Simulation summary

NbN (10-11) (P-6m2) on a Bi4Se3 (0001) (R-3m) substrate by r²SCAN+rVV10 → interfacial work of separation 2.60 J m⁻², shortest interatomic distance across the interface 2.58 Å, work function of NbN minus that of Bi4Se3 -0.83 eV
Cs2AgRhCl6 (#225) by HSE06 hybrid DFT → E_onset (α = 10 μm⁻¹) 3.506 eV, reflectance at 589 nm 14.22 %, real refractive index (589 nm) 2.211, extinction coefficient at 589 nm 0.000, real refractive index (193 nm) 1.652, extinction coefficient at 193 nm 0.479
Ga4AsSb3 (#121) by revTPSS → calculated band gap 0.2 eV; vs experiment: GaAs0.25Sb0.75 (alloy, F-43m): band gap 0.68 eV (polycrystal, 300 K, optical)
ScPd2Al3 (#191) by r2SCAN meta-GGA (remark: without LO-TO splitting) → highest phonon wavenumber at q = 0 (without LO–TO splitting) 506 1/cm
ZnIn10Al8SiP20 (#1), (011) face by r²SCAN+rVV10 (remark: may be polar) → surface energy σ 1.2 J m⁻²
CaZn3Ge (#99) by HSE06 hybrid DFT → lowest q = 0 optical phonon frequency ν_opt (minus sign if imaginary) 74.25 1/cm
(S8)3(AsI3) (#160) by r²SCAN+rVV10 → occupation n_4s per As atom 1.9, centre of gravity of the occupied As 4s states with respect to the top of the valence band -10.39 eV, occupation n_4p per As atom 2.8, occupation n_3p per S atom 4.1, occupation n_5p per I atom 5.1, centre of gravity of the occupied I 5p states with respect to the top of the valence band -1.63 eV
Sc5Ge3 (#69), zirconium dopant on a scandium site (Zr_{Sc}) (14-fold site), substituted fraction x = 1/20 by r2SCAN meta-GGA → density of states within about 0.4 eV of the Fermi energy 0.947 states/eV per atom
MgMnFe2C (#123) by r2SCAN meta-GGA → occupation n_3d per Mn atom 5.7, Mn 3d-band center vs. EF (occupied states) -2.81 eV, occupation n_3d per Fe atom 6.7, Fe 3d-band center vs. EF (occupied states) -2.74 eV, occupation n_2p per C atom 3.7, C 2p-band center vs. EF (occupied states) -4.99 eV
Ca2Ga2O2Se3 (P-3m1), at 300 K by r²SCAN+rVV10 → κph ∥ a 11 W/mK, b-axis lattice thermal conductivity 11 W/mK, lattice thermal conductivity along [001] 1.2 W/mK
HgCd2S3 (#9), electrons in the conduction band by r²SCAN + spin-orbit coupling → absolute Seebeck coefficient S(T = 900 K) at doping level N = 1e+18 cm⁻³ -368 uV/K, absolute Seebeck coefficient S(T = 900 K) at doping level N = 1e+19 cm⁻³ -190 uV/K, absolute Seebeck coefficient S(T = 900 K) at doping level N = 1e+20 cm⁻³ -70 uV/K
YCo2Sb2 (#139) by PET-OMat-S (machine-learned potential) → bulk modulus K 98 GPa
Pd6AuSb (P-6m2) by r2SCAN meta-GGA (remark: metallic, and in good metals electrons carry most of the heat) → Pugh ratio (K/G) 4.80, longitudinal speed of sound 4.17 km/s, S-wave velocity VS 1.68 km/s, mean sound velocity vm 1.91 km/s, TD 226 K, κL,min 0.66 W/mK
1L-BiOBr on a Td-MoTe2 electrode by r²SCAN+rVV10 → unrelaxed work of separation W_sep 0.214 J m⁻², interfacial separation d_int 3.474 Å, WF of the contact 4.598 eV, vacuum level (VL) shift due to the added sheet 0.105 eV
Cu3AgSnP10 (R3m), temperature: 600, bands: hse06, carriers: electrons, doping: 19 by perturbation theory (r²SCAN) → optical dielectric constant (AMSET input) 13.1
Ti2AlN MAX phase by r²SCAN+DMFT at 600 K with no U on the anions → conductivity spectral weight from 0 to 0.5 eV in DMFT, normalised to its band-theory value 96 %, visible light transmittance of a 10 nm metal film (DMFT) 23 %, flat-surface solar absorptivity calculated by DMFT 46.9 %, DMFT absorption coefficient at 5000 nm 35.8 per μm, reflectivity at 5000 nm (DMFT) 92 %, Eg from paramagnetic DMFT optics 0.0 eV; vs experiment: band gap 0 eV (MAX phase, a metal, no gap)
CdCl2-type nickelous iodide by r2SCAN meta-GGA → E_coh 2.73 eV atom⁻¹; vs experiment: cohesive energy 2.48 eV per atom (heats of formation)
Mn2Ga3 (#83), opposite spins on successive (001) layers by r2SCAN meta-GGA → total magnetic moment per atom 0.0 μB/atom
C12H12ClCuN4O4S4 (P-1) by r²SCAN+rVV10 → in-plane electron effective mass 8.2 m₀, DOS effective mass md* of the conduction band 6.3 m₀, effective conduction band density of states (300 K) 3.9e+20 cm^-3, energy difference between the first and second conduction bands 0.00 eV, hole mass 8.1 m₀, in-plane hole mass 5.4 m₀
Ta5TiC5Si (#8), oxygen dopant on a carbon site (O_{C}) (site 4 of 5), 20% O-doped by DFT (PBEsol) → density of states within about 0.4 eV of the Fermi energy 0.363 states/eV per atom
Mg2Cd2HgTe5 (R3m), at 3 GPa by PET-MAD-S 1.6 (machine-learned potential) → lowest q = 0 optical phonon frequency ν_opt (minus sign if imaginary) 16.95 1/cm
molybdic anhydride (MoO3) (#176) by r2SCAN meta-GGA → frequency ω of the strongest infrared-active mode 526 1/cm, infrared intensity IIR of the strongest IR-active phonon 1698 km/mol, total intensity of the IR-active modes 3878 km/mol, highest polar LO phonon frequency 1053 1/cm
NiRhP (#129), single silicon impurity atom by r2SCAN meta-GGA (remark: it replaces P; with a chemical potential of -1.65 eV for the replaced atom) → enthalpy of dissolution of the solute from its elemental form -1.79 eV
ReBe22 (#227) by r2SCAN meta-GGA → bulk modulus K 141 GPa; vs experiment: bulk modulus 155 GPa (cubic ZrZn22 type, powder, 300 K, high-pressure synchrotron x-ray diffraction)
TaIrCo (P63/mmc) by MACE-MPA-0 (machine-learned potential) → lowest q = 0 optical phonon frequency ν_opt (minus sign if imaginary) 100.3 1/cm
brookite (titanium(IV) oxide), (001) face, terminated by O over O and Ti, from the bulk band edges by r2SCAN meta-GGA → VBM depth below vacuum 7.6 eV; vs experiment: TiO2 (P42/mnm): surface ionisation energy 7.36 eV (single crystal, (001) face, photoelectron spectroscopy)
Sr2ScSnO6 (#225) by HSE06 hybrid DFT → calculated Eg (one spin channel) 6.36 eV
Ti3Ir (#71) by DFT (PBEsol) → formation energy per atom -0.6 eV atom⁻¹
Sc3Ru4Sn (R-3m) by r2SCAN meta-GGA → average Bader volume of Sc 9.9 Å³, average Bader volume of Ru 21.0 Å³, average Bader volume of Sn 16.7 Å³
Sr2PtAl (#38) by r2SCAN meta-GGA → electronic density of states at the Fermi level N(EF) 0.61 per eV per atom
InUBr6 (#12) by r²SCAN+rVV10 shifted to the HSE06 gap → calculated offset of the absorption onset above the band gap 0.02 eV, photon energy hν at the 10 per micron onset of direct absorption 1.68 eV, α at 589 nm (direct transitions only) 20 per μm, limiting efficiency of a 0.5-micrometre-thick solar cell based on the direct absorption spectrum 31.2 %
YbRu3B2 (#191), (0001) face, terminated by YbB2 over 3 Ru by r2SCAN meta-GGA → WF 2.3 eV